DFT results

Within r²SCANh, Ca2CuBe2P3 in P6_3/mmc is found to have an E_form of -0.90 eV per atom. Within r²SCAN with HSE06 band edges, interstitial H in Cu2TiTe3 in C2/m (in the growth that favours it most) is found to have a formation energy for EF in the middle of the band gap of 1.63 eV. K2NiF4-type Sr2MnO4 (evaluated at temperature T = 300 K) was studied in r²SCAN+U, where its median phonon MFP for thermal transport equals 45 nm, its v_median of heat-carrying phonons equals 3.6 km s⁻¹ and its median lifetime of heat-carrying phonons equals 12 ps. In the lab, CoCO3 (R-3c) shows a bulk modulus of 125 GPa (calcite structure, powder, 300 K, high-pressure energy-dispersive XRD). Within vdW-DF3-opt2, Reuss's bound, as under hydrostatic pressure, CoCO3 in R-3c is found to have a B0 of 126 GPa. Within r²SCAN and r²SCAN+rVV10, BiN2F3 in P2_1/m is found to have a highest polar longitudinal optical phonon frequency of 2405 cm^-1. ZnTi2O2(PO4)2 in Fdd2 was studied in DFT (r2SCAN), where its vibrational contribution to the free energy at 50 K equals 87 meV atom⁻¹, its vibrational contribution to the free energy at 100 K equals 85 meV atom⁻¹, its vibrational contribution to the free energy at 200 K equals 77 meV atom⁻¹, its vibrational contribution to the free energy at 298 K equals 62 meV atom⁻¹, its vibrational contribution to the free energy at 600 K equals -14 meV atom⁻¹ and its vibrational contribution to the free energy at 1000 K equals -168 meV atom⁻¹. F on the O site (FO) in BaY4Si5O17 in P2_1/m (Wyckoff 4f, x = 0.36, y = 0.67, z = 0.7, most favourable chemical potentials for this defect) was studied in r²SCAN with HSE06 band edges, where its formation energy for EF in the middle of the band gap equals 0.14 eV. Within r²SCAN+rVV10, La6IrP2Se3 in C2/m is found to have a ρ × λ (worst axis) of 79.1 ×10⁻¹⁶ Ω m². CrRh4 in I4/m was studied in DFT (r2SCAN), where its ρ equals 11.29 g cm⁻³, its ΔE vs. competing phases equals 36 meV atom⁻¹, its cohesive energy equals 5.14 eV per atom and its N(EF) equals 0.90 per eV per atom. pyrite-type PtP2 in Pa-3 was studied in hybrid DFT (HSE06), where its net magnetization equals 0.00 μB per atom. Na2PaSe3 in C2/m was studied in r²SCAN+rVV10, where its absolute local spin moment on Pa including SOC equals 0.89 μB. Within r²SCAN with HSE06 band edges, ZrCr2 on F-terminated diamond(111) (remark: this method failed its lab check) is found to have an n-type barrier height of 0.23 eV and a p-type barrier height of 5.06 eV. K on the Ba site (KBa) in Ba2SrTeO6 in R-3 was studied in r²SCAN with HSE06 band edges, where its emission bandwidth at 300 K for electron capture by a center of charge 0 equals 0.72 eV. Within r²SCAN+rVV10, TaTe4I in P-1 is found to have an elastic constant C11 of 84.3 GPa, an elastic constant C12 of 9.8 GPa, an elastic constant C13 of 8.1 GPa, an elastic constant C22 of 25.4 GPa, an elastic constant C23 of 17.6 GPa and an elastic constant C33 of 31.5 GPa. Within DFT (r2SCAN), Y4MgAg2Au in R-3m (remark: metallic, and in good metals electrons carry most of the heat) is found to have a bulk-to-shear modulus ratio of 2.57, a longitudinal wave velocity of 3.90 km s⁻¹, a shear sound velocity of 1.97 km s⁻¹, an average elastic wave velocity vm of 2.21 km s⁻¹, a θD of 227 K and a κL,min of 0.52 W m-1 K-1. Within r²SCAN+rVV10, TiGeSe3 in Pnma is found to have an average net Bader charge per Ti atom of 1.72 e, an average net Bader charge per Ge atom of 0.72 e and an average net Bader charge per Se atom of -0.82 e. Within r²SCAN+rVV10 shifted to the HSE06 gap, C7H5BrO3 in P-1 is found to have an optical absorption edge at 1 μm⁻¹ (direct transitions only) of 3.67 eV, a calculated offset of the absorption onset above the band gap of 0.06 eV, an optical absorption edge at 10 μm⁻¹ (direct transitions only) of 3.82 eV, a direct-transition absorption coefficient α(589 nm) of 0.00 per μm and an ideal solar cell efficiency for a 0.5 μm thick absorber with direct absorption only of 0.6 %. Within r²SCAN+D3(BJ)+SOC, Cu2Ag3 in C2/m is found to have an average DOS within approximately ±0.2 eV of the Fermi level of 0.266 states/eV per atom. Within r²SCAN+rVV10 with HSE06 band edges, Nb2GaC(0001) (P6_3/mmc)/SrZrO3(001) (Pnma) (remark: this method failed a lab check: a barrier's change between two metals on one substrate) is found to have an n-type barrier height of 0.714 eV and a p-type barrier height of 4.59 eV. Within hybrid DFT (HSE06), ZrOSe in P4/nmm is found to have a calculated direct band gap of 1.393 eV. Rb2NaTaS4 in P-1 was studied in r²SCAN+rVV10, where its convex hull distance ΔE_hull equals 0.0 meV atom⁻¹, its cohesive energy equals 4.38 eV per atom, its ρ equals 3.56 g cm⁻³ and its ΔEf with SOC equals -1.448 eV per atom. Within DFT (r2SCAN), hexagonal Laves phase NbCr2 is found to have a 4d-projected local density of states at the Fermi level per eV per niobium atom of 0.64 and a 3d-projected local density of states at the Fermi level per eV per chromium atom of 0.90. chalcopyrite CuGaTe2 in I-42d ([001] axis strained uniaxially by +1.5%) was studied in MACE-MPA-0 (machine-learned potential), where its wavenumber of the lowest-lying optical phonon at the Brillouin zone centre (negative if imaginary) equals 60.96 cm^-1. Within DFT (r2SCAN), CaP in P-6m2 is found to have a n (E ⊥ c) of 2.438 and a refractive index nc (E ∥ c) of 3.270.